First-principles data

Task: estimate the PET-OMAD-S (machine-learned potential) result for Pb1 Sr2 (space group Fm$\bar{3}$m).
Answer: lowest optical phonon at the zone centre (negative if imaginary) 85.27 cm⁻¹, mean linear thermal expansion coefficient at 300 K 19.24 10⁻⁶/K, mean Grüneisen parameter at 300 K 1.243, heat capacity at constant pressure at 300 K 75.60 J/(mol K) and entropy at 298.15 K 160.56 J/(mol K)

Q: What does DFT (PBEsol) give for V3 W5 (space group Im$\bar{3}$m)?
A: The lowest optical phonon at the zone centre (negative if imaginary) is 148.1 cm⁻¹, the mean linear thermal expansion coefficient at 300 K is 5.256 10⁻⁶/K, the mean Grüneisen parameter at 300 K is 1.667, the heat capacity at constant pressure at 300 K is 188.40 J/(mol K) and the entropy at 298.15 K is 233.12 J/(mol K).

Q: What does DFT (PBEsol) give for Co1 W1 (space group P4/mmm)?
A: The lowest optical phonon at the zone centre (negative if imaginary) is 176.4 cm⁻¹, the mean linear thermal expansion coefficient at 300 K is 6.845 10⁻⁶/K, the mean Grüneisen parameter at 300 K is 2.041, the heat capacity at constant pressure at 300 K is 48.14 J/(mol K) and the entropy at 298.15 K is 62.32 J/(mol K).

Task: estimate the PET-OMAD-S (machine-learned potential) result for rhombohedral BiAlO$_3$ (space group R3c).
Answer: lowest optical phonon at the zone centre (negative if imaginary) 79.22 cm⁻¹, mean linear thermal expansion coefficient at 300 K 5.869 10⁻⁶/K, mean Grüneisen parameter at 300 K 0.810, heat capacity at constant pressure at 300 K 97.00 J/(mol K) and entropy at 298.15 K 102.25 J/(mol K)

Q: What does PET-OMAD-S (machine-learned potential) give for Cu1 Mg1 P1 (space group P4/nmm)?
A: The lowest optical phonon at the zone centre (negative if imaginary) is 116.6 cm⁻¹, the mean linear thermal expansion coefficient at 300 K is 21.20 10⁻⁶/K, the thermal expansion coefficient across the c axis at 300 K is 19.53 10⁻⁶/K, the thermal expansion coefficient along the c axis at 300 K is 24.55 10⁻⁶/K, the mean Grüneisen parameter at 300 K is 2.298 and the heat capacity at constant pressure at 300 K is 71.82 J/(mol K).

Q: What does DFT (r2SCAN) give for CaZrN2 (space group R-3m)?
A: The lowest optical phonon at the zone centre (negative if imaginary) is 132.6 cm⁻¹, the mean linear thermal expansion coefficient at 300 K is 8.776 10⁻⁶/K, the thermal expansion coefficient across the c axis at 300 K is 8.823 10⁻⁶/K, the thermal expansion coefficient along the c axis at 300 K is 8.682 10⁻⁶/K, the mean Grüneisen parameter at 300 K is 1.871 and the heat capacity at constant pressure at 300 K is 80.16 J/(mol K).

Task: estimate the PET-OMAD-S (machine-learned potential) result for full-Heusler TiRu$_2$Si.
Answer: lowest optical phonon at the zone centre (negative if imaginary) 255.9 cm⁻¹, mean linear thermal expansion coefficient at 300 K 6.957 10⁻⁶/K, mean Grüneisen parameter at 300 K 1.800, heat capacity at constant pressure at 300 K 89.32 J/(mol K) and entropy at 298.15 K 93.12 J/(mol K)

Task: estimate the PET-OMAD-S (machine-learned potential) result for Al2 As3 B1 (space group I$\bar{4}$m2).
Answer: lowest optical phonon at the zone centre (negative if imaginary) 86.53 cm⁻¹, mean linear thermal expansion coefficient at 300 K 4.857 10⁻⁶/K, mean Grüneisen parameter at 300 K 0.669, heat capacity at constant pressure at 300 K 126.96 J/(mol K) and entropy at 298.15 K 147.18 J/(mol K)

Q: What does DFT (r2SCAN) give for Ca1 O6 Sn1 Ti2 (space group Amm2)?
A: The lowest optical phonon at the zone centre (negative if imaginary) is 107.2 cm⁻¹, the mean linear thermal expansion coefficient at 300 K is 7.056 10⁻⁶/K, the mean Grüneisen parameter at 300 K is 0.673, the heat capacity at constant pressure at 300 K is 194.9 J/(mol K) and the entropy at 298.15 K is 197.4 J/(mol K).

Q: What does DFT (PBEsol) give for HfTaN2 (space group P-3m1)?
A: The lowest optical phonon at the zone centre (negative if imaginary) is 124.3 cm⁻¹, the mean linear thermal expansion coefficient at 300 K is 6.476 10⁻⁶/K, the thermal expansion coefficient across the c axis at 300 K is 9.317 10⁻⁶/K, the thermal expansion coefficient along the c axis at 300 K is 0.795 10⁻⁶/K, the mean Grüneisen parameter at 300 K is 1.958 and the heat capacity at constant pressure at 300 K is 81.88 J/(mol K).

Q: What does DFT (PBEsol) give for As1 In3 P2 (space group Pmn2$_1$)?
A: The lowest optical phonon at the zone centre (negative if imaginary) is 44.43 cm⁻¹, the mean linear thermal expansion coefficient at 300 K is 4.285 10⁻⁶/K, the mean Grüneisen parameter at 300 K is 0.556, the heat capacity at constant pressure at 300 K is 138.42 J/(mol K) and the entropy at 298.15 K is 209.64 J/(mol K).

Q: What does DFT (PBEsol) give for CdO (space group P42/mnm)?
A: The lowest optical phonon at the zone centre (negative if imaginary) is 24.47 cm⁻¹, the mean Grüneisen parameter at 300 K is 0.008, the heat capacity at constant pressure at 300 K is 42.66 J/(mol K) and the entropy at 298.15 K is 59.38 J/(mol K).
In the lab, CdO (Fm-3m) shows a heat capacity of 43.43 J/(mol K). In the lab, CdO (fcc, Fm-3m) shows a standard entropy of 54.8 J/(mol K) (298 K).

Task: estimate the PET-OMAD-S (machine-learned potential) result for CuAl2Se4 (space group I-42m).
Answer: lowest optical phonon at the zone centre (negative if imaginary) 57.73 cm⁻¹, mean linear thermal expansion coefficient at 300 K 10.13 10⁻⁶/K, mean Grüneisen parameter at 300 K 0.719, heat capacity at constant pressure at 300 K 161.91 J/(mol K) and entropy at 298.15 K 244.58 J/(mol K)

Task: estimate the DFT (r2SCAN) result for Ca1 Ge1 Mg1 (space group Pnma).
Answer: lowest optical phonon at the zone centre (negative if imaginary) 98.49 cm⁻¹, mean linear thermal expansion coefficient at 300 K 15.16 10⁻⁶/K, mean Grüneisen parameter at 300 K 1.390, heat capacity at constant pressure at 300 K 71.55 J/(mol K) and entropy at 298.15 K 94.83 J/(mol K)

Task: estimate the DFT (r2SCAN) result for RuAl2 (space group Cmcm).
Answer: lowest optical phonon at the zone centre (negative if imaginary) 124.0 cm⁻¹, mean linear thermal expansion coefficient at 300 K 8.753 10⁻⁶/K, mean Grüneisen parameter at 300 K 1.802, heat capacity at constant pressure at 300 K 66.45 J/(mol K) and entropy at 298.15 K 69.21 J/(mol K)
When RuAl2 (orthorhombic TiSi2 type, Fddd) is measured, the heat capacity is 62.01 J/(mol K) (ceramic, 300 K, laser flash).

Task: estimate the DFT (PBEsol) result for stishovite (silica) (SiO2).
Answer: lowest optical phonon at the zone centre (negative if imaginary) 216.7 cm⁻¹, mean linear thermal expansion coefficient at 300 K 4.111 10⁻⁶/K, thermal expansion coefficient across the c axis at 300 K 5.190 10⁻⁶/K, thermal expansion coefficient along the c axis at 300 K 1.952 10⁻⁶/K, mean Grüneisen parameter at 300 K 1.196 and heat capacity at constant pressure at 300 K 42.39 J/(mol K)
Experiment gives SiO2 (P42/mnm) a linear thermal expansion coefficient of 8 10⁻⁶/K (stishovite, along a, 291 to 773 K), a linear thermal expansion coefficient of 4.1 10⁻⁶/K (stishovite, along c, 298 to 673 K), a Grüneisen parameter of 1.68 (polycrystal, 298 K, thermal Gruneisen parameter from measured heat capacity) and a heat capacity of 42.2 J/(mol K) (stishovite, 298 K, assessed from experimental data).